First-principles data

Within r2SCAN meta-GGA, SrCu3Al2 (space group Cmcm) is found to have a CIELAB lightness of 80, a CIELAB red-green coordinate a* of 0.00, a CIELAB b* of 6 and a CIELAB chroma C* of 6.
Cu4Hg2SiGeS8 (space group Pm) was studied in vdW-DF3-opt2 (remark: doubtful: the gap is so narrow that the bands may be inverted), where its directional harmonic mean hole mass ⟨1/mh*⟩⁻¹ equals 0.227 m₀.
CoCrF6 (space group R-3) was studied in PBEsol+DMFT, where its largest screened d-shell local moment in the paramagnetic phase equals 3.857 μB and its largest equal-time local magnetic moment of any d shell equals 3.875 μB.
CsLuFeSe3 (space group P21/m) was studied in r²SCAN+rVV10, where its 5p orbital population per Cs atom (occupied states) equals 6.0, its occupied Cs 5p band center relative to the valence band maximum equals -8.84 eV, its 5d orbital population per Lu atom (occupied states) equals 1.9, its 4f orbital population per Lu atom (occupied states) equals 14, its occupied Lu 4f band center relative to the valence band maximum equals -4.77 eV and its 3d orbital population per Fe atom (occupied states) equals 6.4.
Within PET-MAD-S 1.6 (machine-learned potential), chalcopyrite beryllium silicon nitride (remark: without LO-TO splitting) is found to have a highest Γ-point phonon frequency of 909 1/cm.
Within r2SCAN meta-GGA, LaHfN2 (space group R-3m) is found to have an ωp of 5.29 eV, a √⟨v_F²⟩ of 7.57 ×10⁵ m/s, a resistivity–mean free path product (ρλ) of 13.8 ×10⁻¹⁶ Ω m², a smallest principal plasma frequency of 4.56 eV, a maximum plasma frequency of 5.62 eV and an electrical resistivity times electron mean free path (ρ·λ) for transport along the best axis of 12.4 ×10⁻¹⁶ Ω m².
Within r2SCAN meta-GGA, AlSiP (space group R3m) is found to have a dominant Raman mode frequency of 499 1/cm, a percentage contribution of the strongest mode to the total integrated Raman intensity of 31, an absolute Raman scattering efficiency of the strongest line of 480 ×10⁻⁹ per cm per sr, a total Raman scattering efficiency of 1600 ×10⁻⁹ per cm per sr and an average electronic dielectric constant of 9.04.
Within r²SCAN with spin–orbit coupling, n-type carriers in Bi2ZnO4 (space group C2/m) is found to have a Seebeck coefficient at 900 K and a carrier concentration of 1e+18 cm⁻³ of -614 μV K⁻¹, a Seebeck coefficient at 900 K and a carrier concentration of 1e+19 cm⁻³ of -417 μV K⁻¹, a Seebeck coefficient at 900 K and a carrier concentration of 1e+20 cm⁻³ of -227 μV K⁻¹ and a Seebeck coefficient at 900 K and a carrier concentration of 1e+21 cm⁻³ of -86 μV K⁻¹.
Mg5CrSe6 (space group C2/m) was studied in HSE06 hybrid DFT, where its computed smallest direct band-gap energy Eg,dir equals 1.75 eV.
Interstitial H in La4Bi2S9 (space group Pnma) (in the growth that favours it most) was studied in r²SCAN+rVV10 with HSE06 band edges, where its energy of formation for net charge +1 with the electron chemical potential at the VBM equals 0.21 eV and its energy of formation for net charge -1 with the electron chemical potential at the VBM equals 2.07 eV.
Sr(OH)Cl·4H2O (space group P-1) was studied in r²SCAN and r²SCAN+rVV10, where its total (electronic + ionic) dielectric constant equals 8.1.
Within PBEsol+SOC, V2ZrCo3 (space group P4/mmm) is found to have a near-Fermi-level density of states (DOS, window half-width ≈ 0.2 eV) of 1.031 states/eV per atom, a highest spin moment of any atom of 1.139 μB and a max. abs. orbital moment on a single atom of 0.035 μB.
Y3Pd2Ge4 (space group C2/m) was studied in r2SCAN meta-GGA, where its Y 4d partial density of states at the Fermi level per eV per Y atom equals 0.57, its Pd 4d partial density of states at the Fermi level per eV per Pd atom equals 0.24, its Ge 4s partial density of states at the Fermi level per eV per Ge atom equals 0.022 and its Ge 4p partial density of states at the Fermi level per eV per Ge atom equals 0.37.
Experiment gives Cs4Ge(P2Se6)2 (Pca21) a volume of 32.01 Å³/atom (293 K, diffraction). Within DFT (PBEsol), Cs4Ge(P2Se6)2 (space group Pca21) (remark: it relaxed far from the starting structure) is found to have a mean atomic volume of 31.8 Å³/atom.
Within r2SCAN meta-GGA, SrInAs (space group P-6m2) is found to have a ρ_calc of 5.315 g/cm3, an average nearest-neighbour interatomic distance of 3.016 angstrom, a length of lattice vector a of 4.786 angstrom, a c lattice constant of 4.368 angstrom and a mean bond length between the In site and its 3 nearest neighbours of 2.763 angstrom.
Y2WO6 (yttrium oxytungstate) (space group P212121) was studied in r2SCAN meta-GGA, where its frequency of the highest phonon mode equals 848 1/cm, its highest LO phonon frequency at Γ equals 848 1/cm, its average phonon wavenumber equals 359 1/cm, its Debye temperature from the first moment of the phonon density of states equals 688 K, its largest phonon DOS gap equals 65 1/cm and its vibrational energy at 0 K equals 66.7 meV per atom.